Simulation summary

C₁₈H₂₂N₂O₄ (P-1) | r2SCAN+rVV10 shifted to the HSE06 gap | threshold energy for direct absorption of 1 per micrometer: 5.39 eV | calculated E_onset − E_g: 0.13 eV | threshold energy for direct absorption of 10 per micrometer: 5.88 eV | α at 589 nm (direct transitions only): 0.00 per μm | ideal solar cell efficiency for a 0.5 μm thick absorber with direct absorption only: 0.0 %
NaCa₂ReO₆ (P2₁/c) | r2SCAN | Re 5d orbital occupancy per atom: 3.8 | band center ε_5d − E_VBM of occupied Re states: -4.66 eV | O 2p orbital occupancy per atom: 5.0 | band center ε_2p − E_VBM of occupied O states: -1.86 eV
YCuF₅ (C2/c) | r2SCAN | shortest Cu–F bond length: 1.87 Å | shortest Y–F bond length: 2.16 Å
Au₄Ga₃Bi₃ (P3m1), +0.5% biaxial strain in the (0001) plane | r2SCAN+SOC | density of states N(E) averaged over approximately E_F ± 0.2 eV: 0.390 states/eV per atom
SrCuScSe₂S (Cmcm), at 600 K | r2SCAN | lattice thermal conductivity along the a axis: 2.1 W/(m·K) | κ_L along b: 1.0 W/(m·K) | κ_L,c: 1.4 W/(m·K)
Ti₂NiPd₉ (P4/mmm) | r2SCAN | ΔE_f: -0.45 eV/atom
corundum-type Mg4Ta2O9 (P-3c1) | r2SCAN | shortest Ta–O bond length: 1.90 Å | shortest Mg–O bond length: 2.02 Å
BaAuGe (P-6m2) | PBEsol | V/N: 27.3 Å^3/atom
KInSe2 (I-4m2) | r2SCAN | V/N: 29.6 Å^3/atom; vs measured: KInSe2 (C2/c): volume 31.17 Å³/atom (diffraction)
TiCoIrAl (F-43m) | r2SCAN | ε_1 at 633 nm: 15 | ε_2 at 633 nm: 13
Ti2Ru5AlB2 (P4/mbm) | r2SCAN | shortest Ru–B bond length: 2.15 Å | shortest Ru–Al bond length: 2.54 Å | shortest Ti–B bond length: 2.58 Å
BaCa₃Zr₂Ti₂O₁₂ (R3m) | rigid-ion Morse (force field) | maximum phonon frequency at Γ (simulation cell): 1025 cm^-1
MnRh₃ (Cmmm) | r2SCAN | EFG tensor eigenvalue V_zz for Mn: 1.70 ×10²¹ V/m² | quadrupole asymmetry parameter for manganese: 0.16 | size of the Mn NMR quadrupolar coupling C_Q: 13.6 MHz | maximum manganese nuclear quadrupole resonance (NQR) frequency: 4.06 MHz
ZrSe₂ (R-3m), on the lattice of SnSe2 | r2SCAN+D3(BJ) | Hill shear modulus: 16.73 GPa | modulus of elasticity (Hill average): 42.30 GPa | C11: 108.5 GPa | C12: 21.13 GPa | C13: 7.85 GPa
Ta4OTe9I4 (C2/c) | r2SCAN+rVV10 | average Bader charge of Ta: 1.50 e | average Bader charge of O: -1.36 e | average Bader charge of Te: -0.29 e | average Bader charge of I: -0.51 e
AgV₂O₆H (C2/c) | r2SCAN | mean Ag Bader volume: 19.5 Å3 | mean V Bader volume: 7.6 Å3 | mean O Bader volume: 16.4 Å3 | mean H Bader volume: 1.2 Å3
Fm-3m Li2O(111) on I41/amd BaCu2O2(100) | r2SCAN+rVV10 with HSE06 band edges | valence band offset (film relative to the substrate): -1.38 eV | conduction band offset (film relative to the substrate): 2.70 eV
cubic Sc₂O₃ (Ia-3), (V_{O}–Zr_{Sc}) defect complex | HSE06 | (0/-1) CTL above the VBM: 5.27 eV | (0/-1) CTL below the CBM: 0.43 eV | (-1/-2) CTL above the VBM: 5.59 eV | (-1/-2) CTL below the CBM: 0.11 eV
La₂W₃O₁₂ (Pbcn) | r2SCAN0 | V/N: 23.8 Å^3/atom
Ac₂O₂(O₂) (C2/m) | r2SCAN | mean Ac Bader volume: 22.0 Å3 | mean O Bader volume: 14.8 Å3
Ca₂CoPt₃Ge₄ (P-4m2) | r2SCAN | EFG tensor eigenvalue V_zz for Ca: 0.85 ×10²¹ V/m² | quadrupole asymmetry parameter for calcium: 0.02 | size of the Ca NMR quadrupolar coupling C_Q: 0.843 MHz | maximum calcium nuclear quadrupole resonance (NQR) frequency: 0.181 MHz | quadrupole asymmetry parameter for cobalt: 0.06
YZr₁₁ (P6/mmm) | r2SCAN | EFG tensor eigenvalue V_zz for Y: 8.51 ×10²¹ V/m² | quadrupole asymmetry parameter for yttrium: 0.00
AsCl₅ (C2/m), at 1.5 GPa | GW (G₀W₀@r2SCAN) | calculated energy gap: 3.04 eV
RbLiUTe₃ (Cmcm) | r2SCAN+rVV10 | energy above the convex hull: 5 meV/atom | cohesive energy: 3.84 eV/atom | theoretical density: 5.80 g/cm^3 | formation energy with SOC: -1.178 eV/atom